Calculated properties

rhombohedral Pd6PtSi (space group R-3, No. 148) | DFT (r2SCAN) | interband ε2 (0.5 eV) 92 | interband ε2 (0.75 eV) 65 | interband ε2 (1 eV) 46 | interband ε2 (1.25 eV) 34 | interband ε2 (1.5 eV) 27 | interband ε2 (2 eV) 18
wurtzite AlAs (space group P63mc), at 1 GPa | hybrid DFT (HSE06) | volume 22.6 Å³/atom; vs expt.: AlAs (F-43m) at ambient pressure: volume 22.67 Å³/atom (diffraction)
hexagonal BaGeSi3O9 (space group P-6c2, No. 188), interstitial H (H(i)) | hybrid DFT (HSE06) | transition level above valence band (+1/-1) 4.36 eV | transition level below conduction band (+1/-1) 1.64 eV
triclinic SnPbGe2Si2 (space group P-1, No. 2) | vdW-DF2 (remark: doubtful: it includes the strain energy of another functional's geometry) | energy of formation 0.24 eV/atom
monoclinic hafnia (space group P2_1/c, No. 14), interstitial Ar (Ar(i)) | r²SCAN with HSE06 band edges | zero phonon line (electron capture at charge +2) 3.98 eV | relaxation energy (electron capture at charge +2) 3.38 eV
cubic silver tetracyanoborate (space group P-43m, No. 215), -3% uniaxial strain along [001] | DFT (r2SCAN) | volume 18.9 Å³/atom
monoclinic ZrTiI6 (space group C2/m, No. 12) | r²SCAN+U+rVV10 | net moment 0.00 μB/atom
rhombohedral Li2Ni3SbO8 (space group R-3, No. 148) | r²SCAN+U | sizes of spin moments (with spin-orbit coupling, Ni) 0.98 μB | net spin moment (with spin-orbit coupling) 3.00 μB per formula unit
monoclinic Na3Np2TcN6 (space group C2/m, No. 12) | DFT (r2SCAN) | volume 13.3 Å³/atom
tetragonal Ag2BeBr4 (space group I-42m, No. 121) | r²SCAN+rVV10 shifted to the HSE06 gap | refractive index at long wavelengths 1.89 | electronic permittivity 3.56 | refractive index at 589 nm 1.93 | birefringence at long wavelengths 0.018 | birefringence at 589 nm 0.020 | Abbe number 27
orthorhombic Ag2Nb(S2)(P2S6) (space group Pnma, No. 62) | AM05 | volume 21.2 Å³/atom; vs expt.: volume 20.92 Å³/atom (diffraction)
orthorhombic PaRuV2O8 (space group Cmmm, No. 65) | r²SCAN+U shifted to the HSE06 gap | calculated onset above band gap 0.04 eV | efficiency of an ideal solar cell 0.5 μm thick by direct absorption 29.2 %
monoclinic AuAlBr5 (space group C2/c, No. 15) | r²SCAN+rVV10 | wavelength (dip in reflectance) 540 nm | reflectance (dip in reflectance) 8 %
CaCuZnGe2 (space group I-4m2) | DFT (r2SCAN) | mean Bader basin volume (Ca) 13.8 Å³ | mean Bader basin volume (Cu) 15.7 Å³ | mean Bader basin volume (Zn) 15.2 Å³ | mean Bader basin volume (Ge) 22.6 Å³
CaLaZn2Si2 (space group P-3m1) | DFT (r2SCAN) | absorption of a small sphere in water (400 to 700 nm) 14 μm²/μm³ | absorption of a small sphere in water (700 to 1350 nm) 4.0 μm²/μm³
cubic Ba4AgBi3O12 (space group Im-3m, No. 229) | DFT (r2SCAN) | interband ε2 (0.5 eV) 19 | interband ε2 (0.75 eV) 7.4 | interband ε2 (1 eV) 5.4 | interband ε2 (1.25 eV) 7.3 | interband ε2 (1.5 eV) 4.6 | interband ε2 (2 eV) 3.2
orthorhombic Eu2BiInO7 (space group Imma, No. 74) | DFT (r2SCAN) | electron mass (along b) 7.5 m_e | electron mass (along c) 8.0 m_e | electron mass (along a) 9.0 m_e
TiSi2O6 (space group P-31m) | DFT (LDA) | volume 8.4 Å³/atom
rhombohedral LaCo4Al3 (space group R-3m, No. 166) | DFT (PBEsol) | lowest optical phonon at the zone centre (negative if imaginary) 90.33 cm⁻¹
Ba2HfTiN4 (space group P4mm), at 600 K | DFT (r2SCAN) | lattice thermal conductivity 3.4 W/(m K) | isotopically pure lattice thermal conductivity 3.4 W/(m K) | lattice thermal conductivity in 100 nm grains 2.8 W/(m K) | lattice thermal diffusivity 1.5 mm²/s | isochoric heat capacity 2.30 MJ/(m³ K) | heat capacity weighted anharmonic linewidth percent of frequency 3.7
La4Ti3O12 (space group R-3) | a fit to the RPA's screening (on r²SCAN's bands) | inverse range of the screening 1.46 Å⁻¹
LaNi4Sn (space group Cmmm) | DFT (r2SCAN) | width of hyperbolic range 0.00 eV | mean interband ε2 from 800 to 2500 nm 46
tetragonal Nb3Co2Cu (space group P4/mmm, No. 123) | MACE-MPA-0 (machine-learned potential) (remark: without LO-TO splitting) | top optical phonon 196 cm-1
yttrium aluminum garnet (YAG) | PBE0 | static permittivity 11.1; vs expt.: static permittivity 10.8 (garnet, ceramic)
orthorhombic CaV2O5 (space group Pmmn, No. 59) | GW (G0W0 from r²SCAN) | calculated band gap 2.66 eV
tetragonal Mg5Sn3 (space group P4/mmm, No. 123) | PET-OMat-S (machine-learned potential) | volume 24.1 Å³/atom
monoclinic CuAg4Sn (space group C2/m, No. 12) | DFT (PBEsol) | lowest optical phonon at the zone centre (negative if imaginary) 45.74 cm⁻¹
tetragonal AgHg2AlS4 (space group I-42m, No. 121), neutral Ag vacancy (VAg), Ag-rich | DFT (r2SCAN) | unrelaxed formation energy 1.38 eV
tetragonal Ba2MnF6 (space group I4/mmm, No. 139) | r²SCAN+U | shear modulus 25.1 GPa | Young's modulus 66.2 GPa | Poisson ratio 0.32 | density 5.18 g/cm³ | hydrostatic bulk modulus 58.3 GPa | universal anisotropy index 1.1
triclinic C10H4N2S6 (space group P-1, No. 2) | r²SCAN+rVV10 | bulk over shear modulus 1.65 | longitudinal sound speed 3.76 km/s | transverse sound speed 2.18 km/s | mean sound speed 2.42 km/s | Debye temperature 300 K | minimum lattice thermal conductivity 0.78 W/(m K)
rhombohedral cesium germanium tribromide (space group R3m, No. 160) | HSE06+D3 | energy of formation -1.23 eV/atom
tetragonal LaPd8Au4 (space group I4/mmm, No. 139) | DFT (r2SCAN) | states at the Fermi level per eV per atom of its element (La 5d) 0.22 | states at the Fermi level per eV per atom of its element (La 4f) 0.014 | states at the Fermi level per eV per atom of its element (Pd 4d) 0.58 | states at the Fermi level per eV per atom of its element (Au 5d) 0.22